Simulation summary

Calculations on PbBe$_{2}$P$_{2}$ [#164] with WC yield a D(E) averaged from about 0.2 eV below to about 0.2 eV above E$_{F}$ of 0.180 states/eV per atom.
With r2SCAN, we obtain for WTaAl$_{2}$ [#123] (on the lattice of TiTaAl2) a D(E) averaged from about 0.2 eV below to about 0.2 eV above E$_{F}$ of 0.553 states/eV per atom, an average band velocity magnitude at E$_{F}$ of 5.405 10⁵ m/s, an orientationally averaged unscreened plasma frequency of 6.324 eV, a basal-plane Drude plasma energy ħω_p of 6.429 eV, a free-carrier plasma energy in the c direction of 6.108 eV and a direction-averaged resistivity scaling figure of merit (ρ$_{0λ}$) of 8.619 10⁻¹⁶ Ω m².
With PBE, we obtain for WSi$_{2}$C$_{3}$ [#156] a D(E) averaged from about 0.2 eV below to about 0.2 eV above E$_{F}$ of 0.258 states/eV per atom.
Calculations on AuGa2 [Fm-3m] with PBEsol yield a D(E) averaged from about 0.2 eV below to about 0.2 eV above E$_{F}$ of 0.301 states/eV per atom, an average band velocity magnitude at E$_{F}$ of 11.38 10⁵ m/s, a VRH shear modulus G of 17.85 GPa, an aggregate Young's modulus Y (VRH) of 50.14 GPa, an elastic stiffness coefficient c$_{11}$ of 101.9 GPa and an elastic stiffness coefficient c$_{12}$ of 79.77 GPa.
With LDA+SOC, we obtain for rock-salt ZrN [#225] (+2.4% biaxial strain in the (001) plane) a D(E) averaged from about 0.2 eV below to about 0.2 eV above E$_{F}$ of 0.338 states/eV per atom and an average band velocity magnitude at E$_{F}$ of 9.959 10⁵ m/s.
With LDA, we obtain for MAX-phase Ti$_{2}$AlN a D(E) averaged from about 0.2 eV below to about 0.2 eV above E$_{F}$ of 0.464 states/eV per atom.
Calculations on In$_{4}$GaBi$_{5}$ [#160] with PBE (remark: doubtful) yield a D(E) averaged from about 0.2 eV below to about 0.2 eV above E$_{F}$ of 0.134 states/eV per atom.
As measured, unstrained Li (Im-3m) has a plasma energy of 6.4 eV (by fitting optical data) and a plasma energy of 6.4 eV (Drude fit to optical data). With PBE, we obtain for Li [Im-3m] (-1.5% biaxial strain in the (111) plane) a D(E) averaged from about 0.2 eV below to about 0.2 eV above E$_{F}$ of 0.479 states/eV per atom, an average band velocity magnitude at E$_{F}$ of 8.349 10⁵ m/s, an orientationally averaged unscreened plasma frequency of 6.771 eV, a basal-plane Drude plasma energy ħω_p of 6.800 eV, a free-carrier plasma energy in the c direction of 6.712 eV and a direction-averaged resistivity scaling figure of merit (ρ$_{0λ}$) of 9.278 10⁻¹⁶ Ω m².
With PBEsol, we obtain for L21 ZrPd$_{2}$Al a D(E) averaged from about 0.2 eV below to about 0.2 eV above E$_{F}$ of 0.668 states/eV per atom and an average band velocity magnitude at E$_{F}$ of 4.287 10⁵ m/s.
Calculations on CsCl-type ScAg (at 5 GPa) with revPBE yield a D(E) averaged from about 0.2 eV below to about 0.2 eV above E$_{F}$ of 0.822 states/eV per atom and an average band velocity magnitude at E$_{F}$ of 4.480 10⁵ m/s.
Calculations on Laves phase RbBi$_{2}$ with LDA (remark: doubtful) yield a D(E) averaged from about 0.2 eV below to about 0.2 eV above E$_{F}$ of 0.295 states/eV per atom.
With PBE, we obtain for NbSiAs [#129] (+2% biaxial strain in the (001) plane, other dimensions held) a D(E) averaged from about 0.2 eV below to about 0.2 eV above E$_{F}$ of 0.274 states/eV per atom, a total energy per atom referenced to zero strain of 14.53 meV atom⁻¹ and an average in-plane stress (tensile positive) of 6.700 GPa.
With PBEsol, we obtain for MnFe$_{2}$(0001) surface [#164] (9.5 Å film) (remark: doubtful) a D(E) averaged from about 0.2 eV below to about 0.2 eV above E$_{F}$ of 1.167 states/eV per atom, a spin polarization around the Fermi energy of -11.63 % and a maximum atom-resolved spin moment of 2.705 μ_B.
Calculations on MoCu [#129] with PBE yield a D(E) averaged from about 0.2 eV below to about 0.2 eV above E$_{F}$ of 0.609 states/eV per atom and an average band velocity magnitude at E$_{F}$ of 3.951 10⁵ m/s.
With LDA, we obtain for hexagonal close-packed Zn a D(E) averaged from about 0.2 eV below to about 0.2 eV above E$_{F}$ of 0.186 states/eV per atom and an average band velocity magnitude at E$_{F}$ of 14.91 10⁵ m/s.
Calculations on Pb [#225] with LDA yield a D(E) averaged from about 0.2 eV below to about 0.2 eV above E$_{F}$ of 0.483 states/eV per atom and an average band velocity magnitude at E$_{F}$ of 14.49 10⁵ m/s.